| crystal | symmetry | system | functional | remark | result | experiment |
|---|---|---|---|---|---|---|
| YInSe2 | R-3m | - | rev-vdW-DF2 | - | mass density 5.33 g/cm^3; decomposition energy ΔEd (compound minus competing phases) -5 meV per atom | - |
| Na2Ag2IrO4 | P42/m | - | DFT (r2SCAN) | - | net magnetic moment μ 0.00 μ_B/atom | - |
| Re3B | C2/m | non-spin-polarized | DFT (r2SCAN) | - | compression modulus 382 GPa | Re3B (Cmcm): bulk modulus 409 GPa (high-pressure X-ray diffraction) |
| molybdenum disulfide (MoS2) | P63/mmc | - | DFT (PBE) | - | cell volume per atom 22.1 Å³ per atom | MoS2 (R3m): volume 17.61 Å³/atom (diffraction) |
| silver tantalate (AgTaO3) | R-3c | - | PET-OMAD-S (machine-learned potential) | - | compression modulus 192 GPa | - |
| Pd2InTe | Fm-3m | - | r²SCAN+rVV10 | - | width of the energy window where the principal components of Re ε differ in sign 0.00 eV; C* 10; L* 73; CIELAB a* -5; CIELAB b* -8; lowest plasma energy ħω_p over all polarisations 4.69 eV | - |
| Li2PdO2 | Immm | uniaxially strained by -0.75% along [010] | DFT (PBE) | - | cell volume per atom 10.8 Å³ per atom | unstrained Li2PdO2 (Immm): volume 10.41 Å³/atom (diffraction) |
| β-LiPb | - | - | LAK | - | DOS near EF (about ±0.2 eV) 0.347 states/eV per atom; mean magnitude of the group velocity on the Fermi surface 14.41 10⁵ m/s | - |
| EuPt3In | R-3m | - | DFT (PBE) | - | mass density 14.01 g/cm^3; decomposition energy ΔEd (compound minus competing phases) 84 meV per atom; E_coh per atom 4.87 eV per atom; electronic density of states at the Fermi level N(EF) 1.15 per eV per atom | - |
| TlFeBr3 | Immm | - | DFT (r2SCAN) | - | maximum local moment m_max 3.54 Bohr magnetons; magnetisation μ0M 0.00 T; energy by which FM order is favored over the best competing order -18.4 meV per magnetic atom | - |
| Mn4Al5Cr3O16 | Pm | - | r²SCAN+U | - | net magnetic moment μ 0.25 μ_B/atom | - |
| AgTaCl6 | R3 | - | r²SCAN+rVV10 | - | formation energy from the elements -1.40 eV per atom | - |
| titanium monoxide (TiO) | P-6m2 | - | GFN1-xTB (tight binding) | - | cell volume per atom 10.4 Å³ per atom | TiO (Fm-3m): volume 9.89 Å³/atom (diffraction) |
| niobium (Nb) | - | - | DFT (PBEsol) | - | λe-ph 1.388; average distance an electron travels between collisions at room temperature 2.737 nm | electron–phonon coupling constant 0.97 (by McMillan's formula, from Tc with mu* = 0.13) |
| Sn3Se2I2 | R-3m | - | optB86b-vdW | - | cell volume per atom 32.5 Å³ per atom | - |
| Ti3Sb | Pm-3n | - | revPBE | - | computed electronic band gap 0.00 eV | band gap 0 eV (a metal, no gap) |
| La2SiBr2 | P21/m | - | r²SCAN+rVV10 | - | mass density 5.39 g/cm^3; decomposition energy ΔEd (compound minus competing phases) 26 meV per atom; E_coh per atom 4.87 eV per atom; electronic density of states at the Fermi level N(EF) 0.16 per eV per atom | - |
| zinc selenide (ZnSe) | - | (111)-plane biaxial strain: +2%, cell clamped out of plane | DFT (PBE) | doubtful | static relative permittivity 11.6 | unstrained ZnSe (F-43m): static permittivity 9.2 (300 K) |
| InAlO2 | I-42d | - | hybrid DFT (HSE06) | - | computed lowest direct bandgap 2.55 eV; mass density 4.81 g/cm^3; decomposition energy ΔEd (compound minus competing phases) 254 meV per atom | - |
| CoCu | P-6m2 | (11-20) slab, thickness t = 5.0 Å | DFT (PBE) | - | surface energy γ 1.90 J/m2 | - |
| LiTl2GaF6 | Fm-3m | - | r²SCAN, of the electrons alone, at long wavelengths | - | refractive index n 1.740; optical anisotropy Δn 0.000 | - |
| ZnCrF8 | R-3 | - | the Bethe-Salpeter equation (on r²SCAN's bands) | - | BSE-calculated electron–hole binding energy of the lowest-lying spin-singlet exciton 0.542 eV; E(first bright exciton) − E(S1) 0.000 meV; first bright exciton's total oscillator strength 2.32 per nm³; oscillator strength of the first bright exciton along its strongest polarization direction 3.5 per nm³; singlet–triplet energy gap ΔEST 179.9 meV | - |
| Ag2NiF6 | I-4 | - | r²SCAN+U | - | mass density 5.21 g/cm^3; decomposition energy ΔEd (compound minus competing phases) 109 meV per atom | - |
| RbNb4O6 | P4/mmm | - | DFT (r2SCAN) | - | net magnetic moment μ 0.00 μ_B/atom | - |
| body-centered cubic lithium | - | - | PET-MAD-S 1.6 (machine-learned potential) | - | cell volume per atom 21.4 Å³ per atom | volume 21.61 Å³/atom (293 K, diffraction) |
| Sn2SiSe4 | Pc | - | DFT (r2SCAN) | - | vertical energy spacing from the valence band edge to the next band below 0.05 eV; minimum CB to CB+1 separation ΔE_min around the CBM 0.02 eV; closest approach in energy of the top valence band to the next lower band around the VBM 0.02 eV; energy separation between the CBM and the opposite-spin conduction band edge 0.00 eV; abs(Ev↑ − Ev↓) 0.00 eV; max(⟨me*⟩, ⟨mh*⟩) 0.93 m₀ | - |
| NiCu3 | Pm-3m | on the lattice of PtCu3 | DFT (PBEsol) | - | average nearest-neighbor distance ⟨dNN⟩ 2.588 Å; mean distance d_avg of the 12 nearest atoms from the Ni site 2.588 Å | - |
| NbS2ICl | Cm | - | r²SCAN+rVV10 | - | electron band mass 1.18 m₀ | - |
| Nb2In7C | R-3m | - | DFT (r2SCAN) | - | formation energy from the elements -0.16 eV per atom | - |
| L12 ZrPt3 | - | - | DFT (PBEsol) | - | mass density 17.60 g/cm^3; electronic density of states at the Fermi level N(EF) 0.11 per eV per atom | - |
| LaScSi | I4/mmm | - | r²SCAN+rVV10 | - | mass density 4.61 g/cm^3; decomposition energy ΔEd (compound minus competing phases) -23 meV per atom; E_coh per atom 5.13 eV per atom; electronic density of states at the Fermi level N(EF) 0.55 per eV per atom | - |
| Cs2PbO3 | Cmcm | - | hybrid DFT (HSE06) | - | computed electronic band gap 2.88 eV | - |